First-principles data

Ba₃MgSi₂O₈ (#147) / r2SCAN / optical permittivity ε_opt 3.28 / ε_0 − ε_∞ 15.9 / optical refractive index 1.81 / Δn 0.018 / optical reflectivity at photon energies below E_g 0.083 / optical polarizability 20.5 Å³ per formula unit
Ba₃NbF₁₀ (#63) / HSE06 / optical permittivity ε_opt 2.43 / optical refractive index 1.56 / Δn 0.024 / optical reflectivity at photon energies below E_g 0.048 / optical polarizability 16.9 Å³ per formula unit
Sb2Se3 (R-3c) / r2SCAN and r2SCAN+rVV10 (remark: has imaginary modes) / optical permittivity ε_opt 20.3 / optical refractive index 4.51 / Δn 0.127 / optical reflectivity at photon energies below E_g 0.405 / optical polarizability 30.8 Å³ per formula unit / highest infrared-active longitudinal optical mode frequency 182 cm^-1 [measured: Sb2Se3 (Pnma): electronic permittivity 13.7 (in the basal plane); Sb2Se3 (amorphous): refractive index 3.66 (at 800 nm, ellipsometry)]
Ba₃Ga₄O₉ (#2) / r2SCAN0 / optical permittivity ε_opt 2.98 / lowest Γ-point optical vibrational wavenumber 47 cm^-1 / maximum phonon frequency ω_max at Γ (with NAC) 796 cm^-1
triclinic TlSbS₂ / HSE06 / optical permittivity ε_opt 8.74 / optical refractive index 2.96 / Δn 0.562 / optical reflectivity at photon energies below E_g 0.244 / optical polarizability 18.4 Å³ per formula unit [measured: electronic permittivity 10.732 (300 K, refractive index dispersion)]
BiB₃O₆ (#29) / r2SCAN / optical permittivity ε_opt 4.15 / ε_0 − ε_∞ 15.9 / optical refractive index 2.04 / Δn 0.056 / optical reflectivity at photon energies below E_g 0.117 / optical polarizability 10.8 Å³ per formula unit [measured: BiB3O6 (C2): refractive index 1.8111 (at 589 nm, middle principal value); BiB3O6 (monoclinic, C2): electronic permittivity 2.9 (single crystal, along b, 300 K, polarized IR reflectivity)]
Ba₂SiSe₃S (#11) / HSE06 / optical permittivity ε_opt 4.90 / optical refractive index 2.21 / Δn 0.052 / optical reflectivity at photon energies below E_g 0.143 / optical polarizability 27.6 Å³ per formula unit
double perovskite Ba₂ScSbO₆ / HSE06 / optical permittivity ε_opt 3.99 / optical refractive index 2.00 / Δn 0.000 / optical reflectivity at photon energies below E_g 0.111 / optical polarizability 16.6 Å³ per formula unit
AgBiMo2O8 (I-4m2) / r2SCAN (remark: has imaginary modes) / optical permittivity ε_opt 4.52 / optical refractive index 2.13 / Δn 0.195 / optical reflectivity at photon energies below E_g 0.130 / optical polarizability 23.8 Å³ per formula unit / highest infrared-active longitudinal optical mode frequency 911 cm^-1
Ruddlesden–Popper Ba₃Sn₂O₇ / HSE06 / optical permittivity ε_opt 3.93 / optical refractive index 1.98 / Δn 0.011 / optical reflectivity at photon energies below E_g 0.109 / optical polarizability 21.9 Å³ per formula unit
pyrochlore Nd₂Zr₂O₇ / r2SCAN / optical permittivity ε_opt 4.44 / ε_0 − ε_∞ 28.9 / optical refractive index 2.11 / Δn 0.000 / optical reflectivity at photon energies below E_g 0.127 / optical polarizability 19.6 Å³ per formula unit
Ag₂VO₂(PO₄) (#12) / r2SCAN (remark: has imaginary modes) / optical permittivity ε_opt 4.59 / ε_0 − ε_∞ 12.8 / optical refractive index 2.14 / Δn 0.191 / optical reflectivity at photon energies below E_g 0.132 / optical polarizability 15.9 Å³ per formula unit
Sb₂O₅ (#15) / r2SCAN / optical permittivity ε_opt 4.55 / ε_0 − ε_∞ 8.66 / optical refractive index 2.13 / Δn 0.046 / optical reflectivity at photon energies below E_g 0.131 / optical polarizability 10.5 Å³ per formula unit [measured: refractive index 2 (at 589 nm)]
Gd2NBr3 (P-1) / HSE06 / optical permittivity ε_opt 4.12 / optical refractive index 2.03 / Δn 0.103 / optical reflectivity at photon energies below E_g 0.116 / optical polarizability 19.3 Å³ per formula unit
CaBi₂O₄ (#12) / HSE06 / optical permittivity ε_opt 4.45 / optical refractive index 2.11 / Δn 0.329 / optical reflectivity at photon energies below E_g 0.127 / optical polarizability 15.1 Å³ per formula unit
LaAgMo2O8 (I-4) / r2SCAN / optical permittivity ε_opt 4.45 / ε_0 − ε_∞ 8.56 / optical refractive index 2.11 / Δn 0.033 / optical reflectivity at photon energies below E_g 0.127 / optical polarizability 21.3 Å³ per formula unit